DFT results

Crystal	Symmetry	Case	experiment	Theory	Calculated smallest direct gap [eV]
trigonal AlBP2	P3m1, no. 156	-0.5% biaxial strain parallel to (11-20)	-	HSE06@PBE	2.071
ZrO2	P42/nmc	+3% uniaxial strain along [110]	ZrO2 (tetragonal, P42/nmc): smallest direct gap 5.87 eV (film, nanostructure, 5 nm layers in Al2O3 nanolaminate, Al2O3 absorption subtracted, optical transmission and reflection)	HSE06@PBE	5.916
wurtzite BP	P6_3mc, no. 186	-1% biaxial strain parallel to (0001)	BP (F-43m): smallest direct gap 4.25 eV (film, photo- and electroreflectance)	GFN1-xTB (tight binding)	2.648
orthorhombic LiAgS2	Pnnm, no. 58	-	-	PBEsol	0.812